First-principles data

According to r2SCAN+U+rVV10 shifted to the HSE06 gap, ZnMnBr₄ (R3̄m) has a direct optical absorption onset E_onset at 1 μm⁻¹ of 4.59 eV, a computed absorption onset relative to the band gap of 0.34 eV, a direct optical absorption onset E_onset at 10 μm⁻¹ of 5.16 eV, a 589 nm absorption coefficient due to k-conserving transitions of 0.00 per μm and an ideal solar cell efficiency for a 0.5 μm thick absorber with direct absorption only of 0.0 %.
At the r2SCANh level, ordered TlGaS₁.₅Se₀.₅ (R3m) shows a computed band gap of 0.80 eV.
At the HSE06 level, CaLu₂O₄ (Cmcm) shows a high-frequency dielectric constant of 3.71, a refractive index n of 1.93, a linear birefringence of 0.082, a sub-gap reflectivity R of 0.100 and an optical polarizability of 10.6 Å³ per formula unit.
At the r2SCAN with HSE06 band edges level, an O vacancy (VO) in CNAS (Ca₃Al₃NbSi₂O₁₄) (Wyckoff 2d, x = 1/3, y = 2/3, z = 0.78, chemical potentials most favourable to this defect) (remark: further charges may be stable) shows an E_form (E_F at midgap) of -0.28 eV.
At the r2SCAN level, Ag2CdSnTe4 (I-42m) shows an atomic volume of 34.0 Å3/atom.
According to HSE06, the (100) surface of BaAl₄Sb₂O₁₂ (I4/m) (outermost layer 3 O, subsurface Al₄Sb₂O₆, from the bulk band edges) has an E_vac − E_VBM of 8.80 eV.
At the r2SCAN shifted to the HSE06 gap level, Ac₄CuO₇ (C2/m) shows a n_∞ of 2.11, a high-frequency dielectric constant of 4.45, a 589 nm refractive index of 2.24, a static electronic birefringence of 0.412, a refractive-index anisotropy at 589 nm of 0.661 and a direct optical absorption onset E_onset at 1 μm⁻¹ of 3.15 eV.
At the r2SCAN level, Ba₆MgAu₃ (P2₁/m) shows an E_above_hull of 74 meV atom⁻¹, a cohesive energy (E_coh) of 2.87 eV per atom, a crystal density of 5.37 g/cm³ and a formation enthalpy with spin-orbit coupling of -0.446 eV per atom.
At the r2SCAN with HSE06 band edges level, a N dopant on an O site (NO) in ordered Sn₀.₇₅Ge₀.₂₅O₂ (Immm) (4h site at (0, 0.2, 0.5)) shows a FWHM at 300 K of the luminescence from hole capture by a centre of charge -1 of 0.62 eV.
According to r2SCAN, B on Si's site next to interstitial Na in α-quartz SiO2 (P3221) (remark: the host may rearrange around B_Si–Na_i(-2); some electrons of B_Si–Na_i(-2) may be the host's own) has a metastable ε(2-/-) − E_v of 5.84 eV.
According to r2SCAN with HSE06 band edges, Cr on Mg's site in BaMgAsF (P4/nmm) (in the growth that favours it most) has an E_form (E_F at midgap) of 0.50 eV.
According to r2SCAN+U, BaLa2Fe2O7 (I4/mmm) has an atomic volume of 13.4 Å3/atom.
At the r2SCAN + SOC level, electrons as charge carriers in Cs(NH₃)NH₂ (Pnma) shows a max. power factor/τ (T = 300 K) of 2.7 ×10¹⁰ W/(m K² s), a max. power factor/τ (T = 600 K) of 7.5 ×10¹⁰ W/(m K² s) and a max. power factor/τ (T = 900 K) of 14 ×10¹⁰ W/(m K² s).
According to r2SCAN, the (100) surface of La2InAlO6 (P21/c) has a surface energy per unit area of 1.32 J/m2.
At the r2SCAN level, Mn₂CoAl₃ (P4/mmm) shows a R at λ = 450 nm of 46 %, a R at λ = 550 nm of 48 %, a R at λ = 633 nm of 52 % and a R at λ = 650 nm of 52 %.
According to r2SCAN + SOC, Al2AsS4 (P4/nnc) has a spin-splitting energy ΔE (VB) of 0.00 meV, a spin-splitting parameter α of the valence band of 0.00 eV Å, a SOC-induced conduction-band spin splitting of 0.00 meV and a conduction-band spin-splitting constant α of 0.00 eV Å.
According to r2SCAN+rVV10, V₂MoO₈(010)/HfSe₃(001) has an ideal work of separation (W_sep) of 0.30 J/m2, a shortest nearest-neighbour distance across the interface of 3.19 Å and a dipole potential step across the interface of 0.79 eV.
At the r2SCAN+rVV10 level, BiAlS3 (P21/c) (at 600 K) shows a median free path of the heat carriers of 17 nm, a median phonon group velocity (heat-carrying modes) of 1.9 km/s and a median phonon scattering time for heat-carrying modes of 9.1 ps.
At the PBEsol+DMFT level, LaIrNi₂ (R3m) shows a max. long-lived d moment (PM state) of 0.099 Bohr magnetons, a highest instantaneous on-site magnetic moment of the d electrons of 1.047 Bohr magnetons and a mass enhancement factor of 1.295.
At the r2SCAN level, ThHg₃ (P6₃/mmc) shows a net magnetic moment μ of 0.00 μB per atom.
According to r2SCAN+rVV10 with HSE06 band edges, CaSnF₆(011̄2) on top of ZnSe(110) has a valence band step from ZnSe to CaSnF₆ of -5.49 eV and a conduction band step from ZnSe to CaSnF₆ of 0.138 eV.
According to r2SCAN, RhTi₂S₄ (C2/m) has a R at λ = 450 nm of 35 %, a R at λ = 550 nm of 41 %, a R at λ = 633 nm of 46 % and a R at λ = 650 nm of 47 %.
At the PBEsol+DMFT level, Mn₃Pt (R3̄m) shows a computed band gap of 0.00 eV. Experiment gives Mn3Pt (cubic L1_2, Pm-3m) a band gap of 0 eV (metallic, no gap).
According to r2SCAN, Al₂In₃NAs₄ (Cm) has a crystal density of 5.142 g/cm³, an avg. NN distance r_NN of 2.311 Å, an a-axis length of 20.84 Å, a lattice parameter b of 4.039 Å, a unit-cell parameter c of 5.650 Å and a conventional unit cell angle β of 104.8 degrees.
According to r2SCAN with HSE06 band edges, Ga on Sn's site in rutile SnO2 (P42/mnm) (remark: further charges may be stable) has a zero-phonon line (ZPL) for electron capture at q = 0 of 1.91 eV, a d_FC (electron capture, initial charge state 0) of 0.97 eV, a mean phonon energy of the q → q − 1 electron-capture transition with q = 0 of 54 meV, a lower bound on the Huang–Rhys factor S for electron capture in charge state 0 of 17.9, a classical electron capture barrier ΔE_b (initial charge 0) of 0.23 eV and a photoluminescence peak energy for radiative recombination of a conduction-band electron with the defect in charge state 0 of 0.94 eV.
At the r2SCAN level, NaBe4SbO7 (P63mc) (at 600 K) shows a lattice thermal conductivity κ_L in the a direction of 7.0 W/mK, a b-axis lattice thermal conductivity of 7.0 W/mK and a lattice thermal conductivity along the c axis of 6.2 W/mK.
At the r2SCAN level, Zn₂GaAl₄ (R3̄m) shows an imaginary part of the dielectric constant due to interband transitions at 3 eV of 7.9 and an imaginary part of the dielectric constant due to interband transitions at 5 eV of 1.3.
According to HSE06, α-TeO2 (P41212) has a computed minimum direct band gap of 4.209 eV and a median optical transition energy of 7.907 eV. Experimentally, it has a smallest direct gap of 3.79 eV (alpha-TeO2 (paratellurite), powder, diffuse reflectance spectroscopy).
According to r2SCAN+rVV10, Ta(111)/CoSn(0001) has an ideal work of separation (W_sep) of 4.60 J/m2, a shortest nearest-neighbour distance across the interface of 2.27 Å and a contact potential difference Φ(Ta) − Φ(CoSn) of -0.93 eV.
According to LAK, filled skutterudite PrFe₄P₁₂ has an elastic stiffness coefficient c33 of 316 GPa, an elastic stiffness coefficient c44 of 124 GPa and an elastic stiffness coefficient c66 of 124 GPa.
At the r2SCAN level, Hf₈C₂O (C2/m) shows a mean imaginary dielectric constant ε₂ due to interband transitions at wavelengths of 800 to 2500 nm of 33.
According to r2SCAN, Hf₅MnFe₄ (P4/mmm) has an average volume of hafnium atoms by Bader partitioning of 14.3 Å^3, an average volume of manganese atoms by Bader partitioning of 17.7 Å^3 and an average volume of iron atoms by Bader partitioning of 17.1 Å^3.